Simulation summary

r2SCAN run on TaH2 (tantalum dihydride) (space group R3m, #160) finished: highest vibration at Γ, without the longitudinal shift = 1567 cm⁻¹, lowest optical vibration = 99 cm⁻¹, frequency of H with the other atoms held = 1251 cm⁻¹
r2SCAN run on fluorite-type erbium dihydride finished: highest vibration at Γ, without the longitudinal shift = 1179 cm⁻¹, lowest optical vibration = 941 cm⁻¹, frequency of H with the other atoms held = 1064 cm⁻¹
r2SCAN run on Li2CaMg3 (space group P6/mmm, #191) finished: highest vibration at Γ, without the longitudinal shift = 376 cm⁻¹, lowest optical vibration = 65 cm⁻¹, frequency of Ca in step with its own copies = 108 cm⁻¹
r2SCAN run on LaAsO4 (space group I41/a) finished: highest vibration at Γ, without the longitudinal shift = 829 cm⁻¹, strongest Raman line between 120 and 400 cm⁻¹ = 335 cm⁻¹, scattering efficiency of the strongest Raman line between 120 and 400 cm⁻¹ = 81.7 10⁻⁹ per cm and steradian, scattering efficiency of all the Raman lines between 120 and 400 cm⁻¹, longitudinal ones aside = 213.1 10⁻⁹ per cm and steradian, share of the strongest Raman line between 120 and 400 cm⁻¹ in the spectrum's area = 13 %
r2SCAN run on KAl(CN2)2 (space group I41/acd, #142) finished: highest vibration at Γ, without the longitudinal shift = 2295 cm⁻¹, scattering efficiency of the strongest Raman line between 120 and 400 cm⁻¹ = 76.1 10⁻⁹ per cm and steradian, scattering efficiency of all the Raman lines between 120 and 400 cm⁻¹, longitudinal ones aside = 260.0 10⁻⁹ per cm and steradian, share of the strongest Raman line between 120 and 400 cm⁻¹ in the spectrum's area = 20 %
r2SCAN+rVV10 run on alpha-cristobalite SiO2 (space group P41212) finished: highest vibration at Γ, without the longitudinal shift = 1181 cm⁻¹, strongest Raman line between 120 and 400 cm⁻¹ = 244 cm⁻¹, scattering efficiency of the strongest Raman line between 120 and 400 cm⁻¹ = 23.2 10⁻⁹ per cm and steradian, scattering efficiency of all the Raman lines between 120 and 400 cm⁻¹, longitudinal ones aside = 31.2 10⁻⁹ per cm and steradian, share of the strongest Raman line between 120 and 400 cm⁻¹ in the spectrum's area = 31 % [experiment: highest zone-centre phonon 1196 cm⁻¹ (powder, infrared spectroscopy)]
r2SCAN run on Ga(H2PO2)3 (space group R-3, #148) finished: highest vibration at Γ, without the longitudinal shift = 2506 cm⁻¹, strongest Raman line between 700 and 1400 cm⁻¹ = 1095 cm⁻¹, scattering efficiency of the strongest Raman line between 700 and 1400 cm⁻¹ = 69.3 10⁻⁹ per cm and steradian, scattering efficiency of all the Raman lines between 700 and 1400 cm⁻¹, longitudinal ones aside = 182.5 10⁻⁹ per cm and steradian, share of the strongest Raman line between 700 and 1400 cm⁻¹ in the spectrum's area = 10 %
r2SCAN+rVV10 run on Ba7PbCl16 (space group Fm-3m, #225) finished: highest vibration at Γ, without the longitudinal shift = 198 cm⁻¹, strongest Raman line between 120 and 400 cm⁻¹ = 172 cm⁻¹, scattering efficiency of the strongest Raman line between 120 and 400 cm⁻¹ = 172.3 10⁻⁹ per cm and steradian, scattering efficiency of all the Raman lines between 120 and 400 cm⁻¹, longitudinal ones aside = 207.3 10⁻⁹ per cm and steradian, share of the strongest Raman line between 120 and 400 cm⁻¹ in the spectrum's area = 79 %
r2SCAN run on LaPt3B (space group P4mm, #99) finished: highest vibration at Γ, without the longitudinal shift = 550 cm⁻¹, lowest optical vibration = 79 cm⁻¹, frequency of La in step with its own copies = 108 cm⁻¹
r2SCAN run on Na3H2 (space group Pm-3m, #221) finished: highest vibration at Γ, without the longitudinal shift = 659 cm⁻¹, lowest optical vibration = -585 cm⁻¹
r2SCAN run on NaBaAlF6 (space group F-43m, #216) finished: highest vibration at Γ, without the longitudinal shift = 597 cm⁻¹, frequency of the strongest infrared line = 597 cm⁻¹, share of the strongest infrared line in the strength of all = 56 %, strength of the strongest infrared line = 1224 km/mol per formula unit, strength per volume of all the infrared lines = 16.86 km/mol per Å³
r2SCAN run on CaCu2Si2 (space group I4/mmm, #139) finished: highest vibration at Γ, without the longitudinal shift = 404 cm⁻¹, lowest optical vibration = 107 cm⁻¹, root-mean-square frequency of the vibrations = 228 cm⁻¹